Calculated properties

Crystal, Space group, measured, Method, Result
Hg2SnSe4, "Pc, monoclinic", Hg2SnSe4 (I-4): volume 27.55 Å³/atom (diffraction), HSE06, cell volume per atom 29.5 A^3/atom
LaRh2Ge2, "I4/mmm, tetragonal", -, PET-MAD-S 1.6 (machine-learned potential), cell volume per atom 18.7 A^3/atom
Mn2NiPd7, "Cmmm, orthorhombic", -, PBE, theoretical density 10.32 g/cm³; energy relative to competing phases 18 meV atom⁻¹; energy of cohesion 4.01 eV per atom; Fermi-level density of states 0.84 per eV per atom
"GaP:Zn (N_Zn = 10^17.1 cm⁻³, T_growth = 620 °C, anion share = 0.55)", -, -, VASP (PBEsol), log₁₀ of the valence-band hole concentration in cm⁻³ 17.07; acceptor binding energy 0.0404 eV; supersaturation expressed as a chemical potential difference -0.989 eV